Formula, Symmetry, Case, Functional, Remark, Highest optical phonon frequency at Γ [cm⁻¹], expt.
orthorhombic ordered AlP0.5As0.5, "Pmc2_1, #26", -, DFT (PBEsol), without LO-TO splitting, 421, -
Sr2CN2BrI, Cm, -, PET-MAD-S 1.6 (machine-learned potential), without LO-TO splitting, 1957, -
tetragonal Ni2TaZrSi4, "P4mm, #99", -, PET-OMat-S (machine-learned potential), without LO-TO splitting, 380, -
monoclinic SrP7, "P2_1/c, #14", -, DFT (r2SCAN), without LO-TO splitting, 478, -
orthorhombic CuAgLa2, "Amm2, #38", -, DFT (PBEsol), without LO-TO splitting, 143, -
hcp indium, -, -, BLYP, without LO-TO splitting, 91, -
KNaMo2O4, C2/m, -, PBEsol+U, without LO-TO splitting, 527, -
Bi2Te3-type indium(III) telluride, -, +1.2% uniaxial strain parallel to [0001], rVV10, without LO-TO splitting, 134, -
monoclinic Sr5N2S2, "C2/m, #12", -, r2SCAN+rVV10, without LO-TO splitting, 386, -
monoclinic RuAgF5, "C2/c, #15", -, DFT (r2SCAN), without LO-TO splitting, 598, -
MoPt2-type Pt2W, -, under 8 GPa, PET-OMAD-S (machine-learned potential), without LO-TO splitting, 198, -
monoclinic CoRb2I4, "P2_1/m, #11", -, r2SCAN+U+rVV10, without LO-TO splitting, 211, -
spinel cadmium indate, "Fd-3m, #227", "+2% (110) biaxial strain, out-of-plane dimension fixed", DFT (r2SCAN), without LO-TO splitting, 568, -
hexagonal Zr4C2AsSe, "P-6m2, #187", -, PET-MAD-S 1.6 (machine-learned potential), without LO-TO splitting, 506, -
monoclinic CoK2F2Br2, "C2/m, #12", -, DFT (PBEsol), without LO-TO splitting, 456, -
tetragonal ordered AlAs0.8Sb0.2, "I-4, #82", -0.8% uniaxial strain parallel to [001], DFT (r2SCAN), without LO-TO splitting, 353, -
SrP3, C2/m, -, DFT (r2SCAN), without LO-TO splitting, 442, -
Hf2PS2, R-3m, -, HSE06+D3(BJ), without LO-TO splitting, 413, -
cubic Cu3V, "Pm-3m, #221", -, DFT (r2SCAN), without LO-TO splitting, 262, -
tetragonal ZnHg2SnS4, "I-42m, #121", -, PET-OMAD-S (machine-learned potential), without LO-TO splitting, 293, -
Ca4Ti3O10, I4/mmm, -, SevenNet-0 (machine-learned potential), without LO-TO splitting, 760, -
CaPt2As, I-42d, -, PET-OMat-S (machine-learned potential), without LO-TO splitting, 321, -
orthorhombic Pt2Nb, "Immm, #71", applied [100]–[001] shear of +3%, DFT (PBEsol), without LO-TO splitting, 199, -
Zr4N2O5, I4cm, -1% biaxial strain in the (110) plane, DFT (r2SCAN), without LO-TO splitting, 776, -
cubic InCu2Zr, "Fm-3m, #225", under 8 GPa, PET-OMAD-S (machine-learned potential), without LO-TO splitting, 215, -
VRh7, P-6m2, -, DFT (PBEsol), without LO-TO splitting, 264, -
tetragonal FeLiCl4, "I-4, #82", -, hybrid DFT (HSE06), doubtful: it relaxed to a cell whose proportions differ from the given one's by over 8%; without LO-TO splitting, 375, -
tetragonal GaNiHf4, "P4/mcc, #124", -, SevenNet-0 (machine-learned potential), without LO-TO splitting, 247, -
hexagonal NiMn3, "P6_3/mmc, #194", -, DFT (r2SCAN), without LO-TO splitting, 301, -
CuAu2In, P4/mmm, -, PET-OMAD-S (machine-learned potential), without LO-TO splitting, 161, -
monoclinic Fe2LuYCGe2, "Cm, #8", -, PET-OMat-S (machine-learned potential), without LO-TO splitting, 890, -
hexagonal scandium fluoride, "P6/mmm, #191", -, DFT (r2SCAN), without LO-TO splitting, 585, "ScF3 (Pm-3m): highest zone-centre phonon 520 cm⁻¹ (powder, infrared absorption band)"